Computed values

When neutral sulfur on the selenium site (S_Se) in tetragonal Zn3S2Se (I-4m2) (30-atom supercell, referenced to the pure elements) is calculated with HSE, the defect formation energy is -0.23 eV.
We ran r2SCAN+SOC on orthorhombic TiNbGe2Si2 (F222) and found that its calculated band gap is 0.00 eV.
We ran r2SCAN with spin–orbit coupling on C11H15Cl2NO2 (P21) and found that its valence spin splitting is 0.00 meV and its conduction spin splitting is 0.00 meV.
We ran r²SCAN on double perovskite NaLa2TaO6 and found that its strongest infrared line is 321 cm-1, its strongest infrared line's intensity is 1159 km/mol, its total infrared intensity is 9554 km/mol and its highest polar longitudinal frequency is 656 cm-1.
When a random alloy of Pd0.25Pt0.75Si (Pnma) is calculated with r²SCAN, the mixing energy is -6.3 meV/atom, the interaction parameter is -0.067 eV per shared site, the density is 11.13 g/cm³ and the volume above Vegard's law is 0.0 %.
When TaRuAs (F-43m) (at 300 K) is calculated with r²SCAN, the lattice thermal conductivity is 27 W/(m K), the isotopically pure lattice thermal conductivity is 28 W/(m K), the lattice thermal conductivity in 100 nm grains is 15 W/(m K), the lattice thermal diffusivity is 12 mm²/s, the isochoric heat capacity is 2.22 MJ/(m³ K) and the heat capacity weighted anharmonic linewidth percent of frequency is 0.35.
When tetragonal Ti-Fe-Co compound Ti5Fe4Co (P4/mmm) is calculated with r2SCAN with spin–orbit coupling, the orbital moments (spins along c, Co) is 0.038 μB and the orbital moments (spins along a, Co) is 0.039 μB.
We ran r²SCAN on monoclinic Bi2ZnF8 (bismuth zinc fluoride) (C2/m) and found that its elastic constant (C44) is 23.0 GPa, its elastic constant (C55) is 48.3 GPa, its elastic constant (C66) is 11.6 GPa, its elastic constant (C15) is 7.3 GPa, its elastic constant (C25) is 29.5 GPa and its elastic constant (C35) is 30.7 GPa.
When orthorhombic Pt-Pd-Ni compound PtPdNi5 (Imm2) (at the lattice parameters of CoPdNi5) is calculated with r²SCAN, the density of states within about 0.2 eV of the Fermi level is 1.109 states/eV per atom, the spin polarisation near the Fermi level is -75.00 % and the largest spin moment on one atom is 0.795 μB.
When Ca2ZnHgAs2 (Cm) is calculated with N12, the volume is 23.4 Å³/atom.
We ran r²SCAN on tetragonal Ti4CoSi (titanium cobalt silicide) (P4/mcc) and found that its density is 5.10 g/cm³.
We ran r²SCAN on orthorhombic Sr2PN3 (Cmce) (T = 600 K) and found that its median free path (heat carriers) is 26 nm, its median speed (heat carriers) is 3.2 km/s and its median lifetime (heat carriers) is 6.0 ps.
When orthorhombic Sc-Ga compound Sc5Ga (Cmmm) is calculated with r²SCAN, the net moment is 0.00 μB/atom.
We ran r2SCAN+rVV10 on a (111)-oriented orthorhombic Eu surface (Cmme) and found that its surface energy is 0.63 J/m2.
When hexagonal ordered Mg0.5Zn0.5Au (P63/mmc) is calculated with r²SCAN, the mean interband ε2 from 800 to 2500 nm is 30.
When NpOS (P4/nmm) is calculated with r²SCAN, the colour CIELAB (L*) is 61, the colour CIELAB (a*) is -1, the colour CIELAB (b*) is 0.00 and the colour CIELAB (C*) is 1.
As measured, LuNiO3 (monoclinic P21/n, P21/c) has an ordered moment of 0.7 μB (for Ni, smaller-moment Ni site, charge-ordered). When orthorhombic LuNiO3 (lutetium nickel oxide) (Imma) is calculated with r2SCAN+U, the site moments (Ni) is 1.14 μB.
When interstitial O in calcite-type ScBO3 (R-3c) is calculated with r2SCAN with HSE06 band edges, the unpaired electrons (charge +1) is 1, the unpaired electrons (charge 0) is 0.00 and the unpaired electrons (charge -2) is 0.00.
We ran r²SCAN on orthorhombic PbBiO2I (Cmcm) and found that its volume is 22.9 Å³/atom.
When CoV2S6 (C2/m) is calculated with rVV10, the volume is 17.8 Å³/atom.
We ran r2SCAN+rVV10 on SmOI (P4/nmm) and found that its hole self-trapping energy is 0.22 eV and its depth of the self-trapped hole's level is 1.07 eV.
We ran r2SCAN+rVV10 on a (101)-oriented tetragonal Ga4SnSb2Se surface (I-42m) (outermost layer a half layer of Se, subsurface Ga, from the bulk band edges) and found that its surface electron affinity is 4.54 eV.
When monoclinic ordered In0.5Ga0.5AlS3 (C2/c) is calculated with r²SCAN, the electron density of states mass is 0.36 m_e, the effective density of conduction states at 300 K is 5.5e+18 per cm³, the distance to the next conduction band is 0.83 eV, the hole mass is 2.0 m_e, the hole density of states mass is 2.3 m_e and the effective density of valence states at 300 K is 8.8e+19 per cm³.
When trigonal Hf6C2B (P-31m) (P-31m ordering, 67% unlike pairs) is calculated with GGA-PBEsol, the density of states within about 0.4 eV of the Fermi level is 0.730 states/eV per atom.
We ran r²SCAN on a film of a-Al0.6Y0.4O1.5 on 3C-SiC (remark: a learned potential made the glass; this method failed its lab check) and found that its insulator density is 3.874 g/cm³ and its insulator's optical permittivity is 3.138.
When the nickel interstitial (Ni_i) in amorphous Y40O60 (averaged over sites) is calculated with HSE (remark: this method missed its lab check; a learned potential made the glass), the vertical level above valence band (charge 0 to +1) is 2.29 eV and the vertical level below conduction band (charge 0 to +1) is 2.89 eV.
When HfTiO4 (orthorhombic alpha-PbO2 type, disordered, Pbcn) is measured, the formation enthalpy is -2034 kJ/mol (powder, 298 K, oxide-melt solution calorimetry with tabulated oxide enthalpies). When HfTiO4 (Cmmm) is calculated with r²SCAN, the energy of formation is -3.50 eV/atom.
When orthorhombic Y2ZnSi3 (yttrium zinc silicide) (Fddd) is calculated with r²SCAN, the net moment is 0.00 μB/atom.
When a (100)-oriented rock-salt CoO surface is calculated with r²SCAN, the surface ionization energy is 3.87 eV.
We ran SG4 on tetragonal Ni-Pt-Ru compound NiPtRu6 (P4/nmm) and found that its calculated band gap is 0.00 eV.
When monoclinic TlCr2Cl6 (thallium chromium chloride) (P21/m) is calculated with r2SCAN+U+rVV10, the states at the Fermi level per eV per atom of its element (Tl 6s) is 0.020, the states at the Fermi level per eV per atom of its element (Tl 6p) is 0.057, the states at the Fermi level per eV per atom of its element (Cr 3d) is 0.82 and the states at the Fermi level per eV per atom of its element (Cl 3p) is 0.13.
When cubic Sr-Ru-Sn compound Sr3Ru4Sn4 (I-43m) is calculated with r²SCAN, the absorption of a small sphere in water (400 to 700 nm) is 16 μm²/μm³ and the absorption of a small sphere in water (700 to 1350 nm) is 7.2 μm²/μm³.